DFT results

With a learned potential, harmonic, on a structure that the potential relaxed and DFT didn't, we obtain for YTiSbO6 in P312 a ratio of the lowest phonon gap's upper edge to its lower (1 if there is no gap) by a learned potential of 1.05, a zero-point energy by a learned potential of 72.8 meV per atom and a vibrational entropy at 298 K by a learned potential of 155.7 J/(mol K).

With r²SCAN, we obtain for ScPd6Au in P4/mmm an energy above hull of 18 meV/atom, a cohesive energy of 4.48 eV/atom, a states at Fermi level of 0.86 per eV per atom, an unenhanced Sommerfeld coefficient of 16.16 mJ/(mol K²), a density of 11.7 g/cm³ and a formation energy with spin-orbit coupling of -0.476 eV/atom.

With r²SCAN, we obtain for LaIrPdSn2 in P4/nmm an energy above hull of 0.0 meV/atom, a cohesive energy of 5.13 eV/atom, a states at Fermi level of 0.57 per eV per atom, an unenhanced Sommerfeld coefficient of 6.70 mJ/(mol K²), a density of 9.99 g/cm³ and a formation energy with spin-orbit coupling of -0.784 eV/atom.

Calculations on Ag9In4 with r²SCAN yield a volume change on forming from the elements of -6.21 %, a heat of formation of -70.3 kJ/mol and an energy above competing phases of -18 kJ/mol.

With r2SCAN, harmonic, at constant volume, we obtain for SrSc2O4 in Fd-3m a harmonic heat capacity at 298 K by r2SCAN of 139.3 J/(mol K).

Calculations on LiAcPt2Si2 in P-3m1 with r²SCAN yield an energy above hull of 0.0 meV/atom, a cohesive energy of 5.30 eV/atom, a states at Fermi level of 0.35 per eV per atom, an unenhanced Sommerfeld coefficient of 4.92 mJ/(mol K²), a density of 10.09 g/cm³ and a formation energy with spin-orbit coupling of -0.979 eV/atom.

Calculations on VTe2 in P-3m1 (shear strain of +2.4% between the [1-100] and [0001] directions) with PBEsol+DMFT yield an electronic heat capacity coefficient γ of 21.252 mJ/(mol K²).

With r²SCAN, we obtain for Ba3Pd7Au2 in R-3m an energy above hull of 0.0 meV/atom, a cohesive energy of 4.07 eV/atom, a states at Fermi level of 0.22 per eV per atom, an unenhanced Sommerfeld coefficient of 6.2 mJ/(mol K²), a density of 10.24 g/cm³ and a formation energy with spin-orbit coupling of -0.595 eV/atom.

With r²SCAN, we obtain for Sr2Pt3InSi4 in P-4m2 an energy above hull of 36 meV/atom, a cohesive energy of 4.99 eV/atom, a states at Fermi level of 0.35 per eV per atom, an unenhanced Sommerfeld coefficient of 8.3 mJ/(mol K²), a density of 8.55 g/cm³ and a formation energy with spin-orbit coupling of -0.805 eV/atom.

Calculations on behierite (BTaO4) with PBEsol yield an entropy at 298.15 K of 70.44 J/(mol K).

Calculations on Ga5P3Te2S in Pmm2 with r²SCAN yield an isochoric heat capacity (50 K) of 74 J/(mol K), an isochoric heat capacity (100 K) of 150 J/(mol K), an isochoric heat capacity (200 K) of 223 J/(mol K), an isochoric heat capacity (298 K) of 249 J/(mol K), an isochoric heat capacity (600 K) of 267 J/(mol K) and an isochoric heat capacity (1000 K) of 272 J/(mol K).

With r2SCAN+rVV10, we obtain for melt-quenched amorphous 87.6SiO2–12.4P2O5 (mol%) (remark: a learned potential made the glass) a vibrational entropy at 300 K of 1.72 k_B per atom and a zero-point energy of 106 meV/atom.

Calculations on La2CuAl6Si4 in R-3m with r²SCAN yield an energy above hull of 3 meV/atom, a cohesive energy of 4.41 eV/atom, a states at Fermi level of 0.24 per eV per atom, an unenhanced Sommerfeld coefficient of 7.4 mJ/(mol K²) and a density of 3.87 g/cm³.

With r²SCAN, we obtain for YMg3Pd12 in P4/mmm an energy above hull of 15 meV/atom, a cohesive energy of 4.21 eV/atom, a states at Fermi level of 0.81 per eV per atom, an unenhanced Sommerfeld coefficient of 30.6 mJ/(mol K²) and a density of 9.50 g/cm³.

With PBEsol, we obtain for Rh in R-3m a lowest optical phonon at the zone centre (negative if imaginary) of 123.1 cm⁻¹, a mean linear thermal expansion coefficient at 300 K of 7.742 10⁻⁶/K, a thermal expansion coefficient across the c axis at 300 K of 7.601 10⁻⁶/K, a thermal expansion coefficient along the c axis at 300 K of 8.024 10⁻⁶/K, a mean Grüneisen parameter at 300 K of 2.284 and a heat capacity at constant pressure at 300 K of 24.87 J/(mol K). Experiment gives Rh (Fm-3m) a linear thermal expansion coefficient of 8.5 10⁻⁶/K (electrodeposit), a linear thermal expansion coefficient of 8.2 10⁻⁶/K (298 K, CRC Handbook value) and a heat capacity of 25 J/(mol K). Experiment gives Rh (fcc, Fm-3m) a linear thermal expansion coefficient of 8.4 10⁻⁶/K (298 K) and a Grüneisen parameter of 2.3 (293 K).

Calculations on La3Pt2In3 in P-62m with r²SCAN yield an energy above hull of 42 meV/atom, a cohesive energy of 4.75 eV/atom, a states at Fermi level of 0.65 per eV per atom, an unenhanced Sommerfeld coefficient of 12.32 mJ/(mol K²), a density of 9.03 g/cm³ and a formation energy with spin-orbit coupling of -0.942 eV/atom.